Calculated properties

crystal  space group  system  functional  result  measured
tetragonal LaFeTh2N5  I4/mcm, tetragonal  -  r2SCAN meta-GGA  cell volume per atom 14.6 Å³ per atom  -
cubic RbGeCl3  -  -  HSE06 under pressure (with r2SCAN+rVV10's cells and pressures)  volume deformation potential aV of the HSE06 gap 6.73 eV; derivative of the minimum direct HSE06 bandgap with respect to ln V 6.73 eV  -
tetragonal CsLiCl2  P4/nmm, tetragonal  -  r2SCAN meta-GGA  optical dielectric constant calculated with r2SCAN 2.54  -
monoclinic Mg4SSe3  Pm, monoclinic  neutral vacant S site (VS), vs. pure elements, 32 atoms/cell  DFT (PBEsol)  E_form 4.20 eV  -
Rh3Ag  P4/mmm  -  DFT (PBEsol)  Debye temperature ΘD from the average sound velocity 409.3 K  -
Mo2Co2NiSi4  P3m1  -3% biaxial strain in the (0001) plane  LAK  electronic DOS in a window of about ±0.2 eV centered on the Fermi energy 0.368 states/eV per atom  -
orthorhombic SrHF  Pnma, orthorhombic  -  optB86b-vdW  magnetization M 0.00 μ_B/atom  -
trigonal Ni2TeO6  P-31m, trigonal  -  r2SCAN+rVV10  cell volume per atom 9.6 Å³ per atom  -
rhombohedral Ra4IrPt  R-3m, rhombohedral  -  r2SCAN meta-GGA  theoretical density 7.51 g/cm3; cohesive energy (E_coh) 3.44 eV atom⁻¹; DOS at EF 0.506 per eV per atom  -
Li5Mg2N3  R-3m  -  r2SCAN meta-GGA  computed minimum vertical gap between the valence and conduction bands 1.12 eV  -
orthorhombic CsMgAuS2  Cmme, orthorhombic  -  r2SCAN meta-GGA  theoretical density 5.07 g/cm3; energy above the lowest-energy combination of other phases -4 meV/atom; cohesive energy (E_coh) 3.57 eV atom⁻¹  -
GeSb2Te4  R3m  sheet, 1 layer  DFT-LDA  cleavage energy Ecl 0.39 J m-2  -
tetragonal SrCa4Se5  I4/mmm, tetragonal  -  vdW-DF-cx  magnetization M 0.00 μ_B/atom  -
NaSnCl3  R3c  -  HSE06 hybrid DFT  magnetization M 0.00 μ_B/atom  -
tetragonal PbS2  I4/mcm, tetragonal  -  r2SCAN+rVV10  magnetization M 0.00 μ_B/atom  -
trigonal Sr3NiRu2O9  P-3c1, trigonal  -  HSE06 hybrid DFT  maximum on-site magnetic moment 1.74 Bohr magnetons; saturation magnetisation μ_0M_s 0.00 T  -
cubic MnNbO3  Im-3, cubic  -  r2SCAN meta-GGA  enthalpy of formation -2.31 eV atom⁻¹  -
cubic MgS  F-43m, cubic  -  r2SCAN meta-GGA  shear modulus G 21.2 GPa; elastic modulus 57 GPa  -
orthorhombic Li5Bi6  Immm, orthorhombic  -  DFT (PBE)  enthalpy of formation -0.33 eV atom⁻¹  -
Ga2HfBr6  P-31m  -  HSE06 hybrid DFT  computed minimum vertical gap between the valence and conduction bands 3.01 eV  -
rock-salt ScSb  Fm-3m  at 4.5 GPa  DFT (PBEsol)  cell volume per atom 23.2 Å³ per atom  ScSb (Fm-3m) at ambient pressure: volume = 24.87 Å³/atom (diffraction)
tetragonal KCuTe2  I4/mmm, tetragonal  -  r2SCAN+rVV10  theoretical density 5.18 g/cm3; energy above the lowest-energy combination of other phases 14 meV/atom; cohesive energy (E_coh) 3.08 eV atom⁻¹; DOS at EF 0.40 per eV per atom  -
rhombohedral Ti2CAs  R-3m, rhombohedral  -  MACE-MPA-0 (machine-learned potential)  C44 94.31 GPa; νH 0.291; longitudinal wave speed cL in a polycrystal 6.915 km s⁻¹; speed of sound (shear waves, polycrystal) 3.756 km s⁻¹; Debye temperature ΘD from the average sound velocity 526.8 K  -
KMnZnAs2  I-4m2  -  r2SCAN meta-GGA  magnetization M 0.80 μ_B/atom  -
tetragonal BaZrN2  P4/nmm, tetragonal  -  r2SCAN meta-GGA  energy separation to the next band at the valence band maximum 0.00 eV; smallest vertical gap to the next band up among states near the conduction band edge 0.34 eV; smallest separation ΔE_min to the next band for near-edge hole states 0.00 eV  -
tetragonal Na2Ta3W6H10  I4/mmm, tetragonal  -  r2SCAN meta-GGA  theoretical density 12.11 g/cm3; cohesive energy (E_coh) 4.67 eV atom⁻¹; DOS at EF 0.31 per eV per atom  -
rock-salt NaH  -  -  HSE06@PBE  computed Eg 4.87 eV  -
tetragonal La4Cu2O4Se3  I4/mmm, tetragonal  -  HSE06 hybrid DFT  computed minimum vertical gap between the valence and conduction bands 2.78 eV  -
tetragonal Hf2Si  I4/mcm, tetragonal  -  SevenNet-l3i5 (machine-learned potential)  cell volume per atom 18.7 Å³ per atom  -
AlGaP2  P-4m2  -  DFT (PBEsol)  mean phonon thermal conductivity κph at a temperature of 300 K 44.80 W/mK; κL (⊥ c, 300 K) 48.25 W/mK; mean κ_lat of the monoisotopic crystal at T = 300 K 45.87 W/mK  -
In5Sb  C2/m  -  a learned potential, harmonic, on a structure that the potential relaxed and DFT didn't  wavenumber of the lowest-lying q = 0 optical phonon computed with an ML potential (negative for an unstable mode) 16 cm^-1; maximum phonon frequency at Γ from a machine-learned interatomic potential (no NAC) 137 cm^-1; phonon ω_min over cell-doubling q (ML potential, < 0 if imaginary) 16 cm^-1; imaginary soft-mode frequency from an ML potential (most negative value, 0 if none) 0 cm^-1; highest phonon frequency from a machine-learned interatomic potential 144 cm^-1; mean phonon frequency ⟨ω⟩ (MLIP) 74 cm^-1  -
cubic RhSbS  P213, cubic  -  G₀W₀@r2SCAN (with r2SCAN's spin-orbit coupling added)  computed minimum direct band gap (G0W0+SOC) 1.72 eV; computed energy of the minimum direct gap above Eg in G₀W₀ with SO coupling 0.24 eV  -